Computed values

At the DFT-LDA level, ordered BiTe$_{0.5}$S$_{0.5}$ (No. 160) shows a lowest optical phonon at the zone centre (negative if imaginary) of -28.33 cm⁻¹. At the rVV10 level, Sc$_{4}$Se$_{3}$SCl$_{4}$ (No. 42) (-2% (001) biaxial strain) shows a lowest optical phonon at the zone centre (negative if imaginary) of 78.17 cm⁻¹. At the DFT-LDA level, PbSr$_{2}$ (No. 225) shows a lowest optical phonon at the zone centre (negative if imaginary) of 92.26 cm⁻¹. According to r2SCAN meta-GGA, AlGa$_{3}$PN$_{3}$ (No. 6) ([100] axis strained uniaxially by +1.6%) has a lowest optical phonon at the zone centre (negative if imaginary) of 100.9 cm⁻¹. According to r2SCAN meta-GGA, alpha-cristobalite GeO2 (P41212) (-1.5% biaxial strain in the (100) plane, other dimensions held) has a lowest optical phonon at the zone centre (negative if imaginary) of 72.95 cm⁻¹, a mean electronic relative permittivity of 2.826 and a long-wavelength refractive index (mean over directions) of 1.681. As measured, unstrained GeO2 (P42/mnm) has an electronic permittivity of 4.1 (in the basal plane). As measured, unstrained GeO2 (amorphous) has a refractive index of 1.607 (at 589 nm). At the MACE-MPA-0 (machine-learned potential) level, ZrTiSb (No. 107) shows a lowest optical phonon at the zone centre (negative if imaginary) of 133.0 cm⁻¹. According to HSE12s, Zn$_{2}$Si (No. 225) (+2% (001) biaxial strain) has a lowest optical phonon at the zone centre (negative if imaginary) of 128.3 cm⁻¹. At the GGA-PBEsol level, Ga$_{4}$In$_{2}$PAs$_{5}$ (No. 25) ([001] axis strained uniaxially by -1.2%) shows a lowest optical phonon at the zone centre (negative if imaginary) of 47.53 cm⁻¹. According to GGA-PBEsol, MoTi$_{5}$ (No. 65) (keeping the V$_{5}$Mo lattice) has a lowest optical phonon at the zone centre (negative if imaginary) of 76.67 cm⁻¹. According to BEEF-vdW, FeIr7 (Fm-3m) (remark: not the ground state) has a lowest optical phonon at the zone centre (negative if imaginary) of 83.77 cm⁻¹. According to PET-OMat-S (machine-learned potential), Y$_{2}$C electride has a lowest optical phonon at the zone centre (negative if imaginary) of 130.0 cm⁻¹. At the r2SCAN meta-GGA level, RbScO2 (P63/mmc) (at 3 GPa) shows a lowest optical phonon at the zone centre (negative if imaginary) of 74.31 cm⁻¹, a mean electronic relative permittivity of 3.787, a long-wavelength refractive index (mean over directions) of 1.946 and a birefringence (extraordinary less ordinary index) of -0.118. At the GGA-PBEsol level, MgHgPb2As3P (P1) (on the lattice of MgHgSn2As3P) shows a lowest optical phonon at the zone centre (negative if imaginary) of 21.53 cm⁻¹. According to GGA-PBEsol, CaAl2Si2-type Cd$_{2}$BaAs$_{2}$ (under an applied pressure of 1 GPa) has a lowest optical phonon at the zone centre (negative if imaginary) of 56.44 cm⁻¹, a mean lattice thermal conductivity at 300 K of 4.001 W/(m K), a lattice thermal conductivity across the c axis at 300 K of 4.482 W/(m K), a lattice thermal conductivity along the c axis at 300 K of 3.038 W/(m K) and a mean lattice thermal conductivity at 300 K with a single isotope of each element of 4.041 W/(m K). As measured, Cd2BaAs2 (P-3m1) at ambient pressure has a thermal conductivity of 2.83 W/(m K) (polycrystal, 295 K, laser flash) and a thermal conductivity of 2.8 W/(m K) (polycrystal, 300 K, less the electrons' part). According to HSE06 hybrid DFT, γ-CuTi-type AgTi has a lowest optical phonon at the zone centre (negative if imaginary) of 88.09 cm⁻¹. According to r2SCAN meta-GGA, Sn$_{4}$PdCo (No. 123) has a lowest optical phonon at the zone centre (negative if imaginary) of 76.73 cm⁻¹. At the GGA-PBEsol level, rhombohedral perovskite NbKO$_{3}$ (shear strain of +4.5% between the [11$\bar{2}$0] and [1$\bar{1}$00] directions) shows a lowest optical phonon at the zone centre (negative if imaginary) of 99.78 cm⁻¹, a mean electronic relative permittivity of 5.525 and a long-wavelength refractive index (mean over directions) of 2.350. Experimentally, unstrained NbKO3 (Amm2) has an electronic permittivity of 4.69 and a refractive index of 2.33 (at 633 nm). At the GFN1-xTB (tight binding) level, Ga3AlSbAs3 (Pmm2) shows a lowest optical phonon at the zone centre (negative if imaginary) of 18.95 cm⁻¹. At the GGA-PBEsol level, PbGe$_{2}$S$_{6}$ (No. 43) shows a lowest optical phonon at the zone centre (negative if imaginary) of -41.14 cm⁻¹. According to spline MEAM (force field), BC8 Si (+1.5% (110) biaxial strain, out-of-plane dimension fixed) has a lowest optical phonon at the zone centre (negative if imaginary) of -80.95 cm⁻¹. At the GGA-PBEsol level, ordered Ba$_{0.5}$Sr$_{0.5}$Cu$_{2}$ (No. 71) shows a lowest optical phonon at the zone centre (negative if imaginary) of 56.47 cm⁻¹. According to r2SCAN meta-GGA, ordered Lu$_{3}$Al$_{0.5}$Ga$_{0.5}$N (No. 225) (keeping the Sc$_{6}$AlGaN$_{2}$ lattice) has a lowest optical phonon at the zone centre (negative if imaginary) of 36.13 cm⁻¹. At the SevenNet-0 (machine-learned potential) level, AgCdAlS3 (Cm) shows a lowest optical phonon at the zone centre (negative if imaginary) of 43.64 cm⁻¹. According to GGA-PBEsol, ZrBaN$_{2}$ (No. 166) has a lowest optical phonon at the zone centre (negative if imaginary) of -31.72 cm⁻¹.